Computed values

Crystal; Space group; Case; Theory; Remark; Computed electronic band gap [eV]; experiment
LaNiSi2; Cmmm; -; r2SCAN; -; 0.00; -
NaAg4F5; I4/mmm; -; r2SCAN+rVV10; -; 0.15; -
MoNi9As2; P4/mmm; +1.2% biaxial strain in the (110) plane; r2SCAN; -; 0.00; -
GaTeSe2; Pm; -; HSE06; -; 1.30; -
WSnCu6Se8; F-43m; -; HSE06; -; 1.07; -
ordered CuBS1.5Se0.5; Pc; under uniaxial strain of +3% in the [100] direction; HSE06; -; 2.68; -
ordered CaCd0.5Zn0.5SeS; Pmm2; superlattice period 1 + 1; SOGGA; -; 1.59; -
Au3In2Sb2; C2/m; -; r2SCAN; -; 0.00; -
BiTe; Fm-3m; +1.5% biaxial strain in the (001) plane; PBEsol; -; 0.00; -
VAlBe2O6; Cm; -; GW (G₀W₀@r2SCAN); -; 1.76; -
Hg3S2Te; P63mc; at the lattice parameters of Cd3S2Te; PBEsol; -; 0.00; -
VKBr2F4; C2/m; -; HSE06; -; 1.72; -
Rh2CoPb; I4/mmm; -; r2SCAN; doubtful: it relaxed to a cell whose proportions differ from the given one's by over 8%; 0.00; -
WBaN3; C2/m; -; HSE06; -; 2.05; -
AgAlO2; Pna21; -; LDA; -; 0.72; band gap 2.83 eV
Cd2Al3GaTe8; C2; -; LDA; -; 1.45; -
GaScNiO4; Imma; -; HSE06; -; 4.06; -
MgMnSnCl6; P-31c; -; HSE06; -; 4.15; -
HfIrGe; P-62m; -; r2SCAN; -; 0.00; HfIrGe (Pnma): band gap 0 eV (a metal, no gap)
O; P42/mnm; at a pressure of 8 GPa; r2SCAN+D4; -; 0.70; -
IrCoTi2Li2Si2; P-4m2; -; HSE06; -; 1.75; -
In3Au; -; (100)-oriented slab, around 10 Å in thickness; r2SCAN; -; 0.00; -
Pd2NbGe3; Pmc21; -; r2SCAN; -; 0.00; -
Ni5Co2Fe; Pbam; -; HSE06; -; 0.00; -
CdHf3B4; P3m1; -; r2SCAN; -; 0.00; -
YAgAu4Al2; R-3m; -; r2SCAN; -; 0.00; -
PtSiS; Pbca; -; HSE06; -; 1.79; -
ZnAu6Ba2Si; Fm-3m; -; r2SCAN; -; 0.00; -
Th3P2N2; R-3m; -; HSE06; -; 1.43; -
Al7P2As3Sb2; R3m; biaxially strained by -1.5% in the (10-10) plane; PBEsol+D3(BJ); doubtful: the gap is so narrow that the bands may be crossed or inverted; 0.08; -
ordered Sn0.375Ge0.625Se0.25Te0.75; Cm; -; PBEsol; -; 0.00; -
BiPd5As; P4/mmm; -; HSE06; -; 0.00; -